compound, symmetry, case, functional, volume [Å³/atom], experimental value
CuAu-ordered Ga2PAs, P-4m2, -3% biaxial strain in the (001) plane, GFN1-xTB (tight binding), 22, -
ordered CdTe0.25S0.75, "P-43m, no. 215", -, PBE, 29, -
KCr2F6, I-4m2, -, r²SCAN+U+rVV10, 14, -
epsilon-TiH2, I4/mmm, -, PBEsol, 7, volume = 7.25 Å³/atom (diffraction)
In3CrO6, "P1, no. 1", -, r²SCAN+U, 12, -
ScIn2P3S12, "C2, no. 5", treated as non-magnetic, r²SCAN+rVV10, 24, -
CdPbO3, "R-3c, no. 167", -, r²SCAN, 15, -
strontium monosilicide, "Cmcm, no. 63", -, PET-OMAD-S (machine-learned potential), 27, volume = 27.64 Å³/atom (diffraction)